Calculated properties

formula & symmetry & system & theory & remark & result & expt. \\
\hline
cesium rubidium oxide (CsRbO) & P4/nmm, No. 129 & - & r2SCAN+rVV10 & - & theoretical density 4.97 g/cm3; decomposition energy ΔE$_d$ (compound minus competing phases) 21 meV atom⁻¹; cohesive energy 2.62 eV/atom & - \\
copper iron fluoride (CuFeF$_5$) & P$\bar{1}$, No. 2 & - & r2SCAN meta-GGA & - & maximum on-site magnetic moment 3.86 μB; magnetization 0.00 T; energy of the lowest non-ferromagnetic order relative to the ferromagnetic state -6 meV per magnetic atom & - \\
intermetallic TiW$_3$ & P4/mmm, No. 123 & - & DFT-LDA & - & atomic volume 15.3 Å³ per atom & - \\
BiU2N2 & I4/mmm & - & r2SCAN+rVV10 & - & theoretical density 12.35 g/cm3; decomposition energy ΔE$_d$ (compound minus competing phases) -131 meV atom⁻¹; cohesive energy 6.25 eV/atom; DOS at E$_F$ 0.52 per eV per atom & - \\
intermetallic TiNb$_3$ & Cmcm, No. 63 & - & r2SCAN meta-GGA & - & formation energy from the elements 0.03 eV/atom & - \\
potassium manganese oxide (KMn$_3$O$_6$) & Cmcm, No. 63 & - & r2SCAN+U & - & theoretical density 3.52 g/cm3; decomposition energy ΔE$_d$ (compound minus competing phases) 4 meV atom⁻¹ & - \\
TaVN2 & P-6m2 & - & optB86b-vdW & - & density of states within about 0.2 eV of the Fermi energy 0.307 states/eV per atom; average band velocity magnitude at E$_F$ 2.898 10⁵ m/s & - \\
lithium lutetium zinc nitride (LiLuZnN$_2$) & P3m1, No. 156 & - & G0W0@r2SCAN & - & computed minimum direct gap minus fundamental gap from G0W0, excluding exciton binding 0.00 eV & - \\
lanthanum scandium lutetium oxide (La$_2$ScLuO$_6$) & P4/mmm, No. 123 & - & MACE-MPA-0 (machine-learned potential) & without LO-TO splitting & highest Γ-point phonon frequency 755 cm-1 & - \\
barium sulfide (BaS$_3$) & P$\bar{4}$2$_1$m, No. 113 & start: r²SCAN & G0W0@r2SCAN & - & smallest vertical quasi-particle gap at the G₀W₀ level with an r²SCAN reference 3.02 eV; lowest direct bandgap relative to the fundamental bandgap (one-shot GW from r2SCAN) 0.00 eV & BaS3 (P-421m): optical gap 2.6 eV (give or take 0.1, at room temperature, from a Tauc plot of transmittance, on a polycrystalline film) \\
potassium thallium telluride (KTlTe) & P6$_3$/mmc, No. 194 & - & r2SCAN meta-GGA & - & atomic volume 35.7 Å³ per atom & - \\
lead oxide (Pb$_3$O$_4$) & Pbam, No. 55 & - & r2SCAN meta-GGA & - & static dielectric constant κ 22.9 & Pb3O4 (P42/mbc): static permittivity 17.8 \\
L12 TiCo3 & Pm-3m & - & r2SCAN meta-GGA & - & theoretical density 8.08 g/cm3; cohesive energy 4.88 eV/atom; DOS at E$_F$ 0.85 per eV per atom & - \\
lithium silver iodide (Li$_3$AgI$_4$) & P$\bar{4}$3m, No. 215 & - & HSEsol & - & formation energy from the elements -1.10 eV/atom & - \\
NaN3 & R-3m & - & SevenNet-l3i5 (machine-learned potential) & - & lowest optical phonon frequency at Γ (imaginary shown as negative) 139.8 cm-1 & - \\
CaMg2As2 & P-3m1 & - & DFT-LDA & - & harmonic mean of the directional hole effective masses 0.229 m₀ & - \\
RbBaAlF6 & P3m1 & - & r2SCAN meta-GGA & - & clamped-ion permittivity ε$_∞$ computed with the r2SCAN functional 2.28 & - \\
NaCl-type CaSe & - & ε_[001] = +0.75%, uniaxial & DFT (PBE) & doubtful & conduction-band effective mass 0.40 m₀ & - \\
lithium copper arsenide (Li$_2$CuAs) & P6$_3$/mmc, No. 194 & - & DFT (PBE) & - & theoretical density 4.19 g/cm3; decomposition energy ΔE$_d$ (compound minus competing phases) -26 meV atom⁻¹; cohesive energy 2.95 eV/atom; DOS at E$_F$ 0.08 per eV per atom & - \\
ordered Sr$_{0.5}$Ca$_{0.5}$Tl$_3$ & P4/mmm, No. 123 & - & r2SCAN, Reuss's bound at 300 K & - & B$_R$ (300 K, r2SCAN) 30 GPa & - \\
cesium lead bromide (CsPbBr$_3$) & C2/m, No. 12 & - & a fit to the RPA's screening (on r2SCAN's bands) & - & inverse screening length 1.12 Å⁻¹ & - \\
Ca1 N3 Nd3 O1 & P4/mmm, No. 123 & - & DFT (PBEsol) & - & Hubbard-I promotion energy of an f electron into empty conduction states 4.7 eV & - \\
ruthenium boride (RuB$_2$) & Fddd, No. 70 & - & PET-OMAD-S (machine-learned potential) & without LO-TO splitting & highest Γ-point phonon frequency 699 cm-1 & - \\
CuAlTe2 & I-42d & +1.2% uniaxial strain along [110] & DFT (PBE) & - & unit cell dimension a 6.127 Å; c-axis length 12.03 Å; theoretical density 5.087 g/cm3; mean nearest-neighbour distance 2.618 Å; shortest Al nearest-neighbour distance 2.663 Å; longest Al bond length in the first coordination shell 2.670 Å & unstrained CuAlTe2 (chalcopyrite, I-42d): a = 5.96, c = 11.77 Å (298 K), density 5.5 g/cm³ \\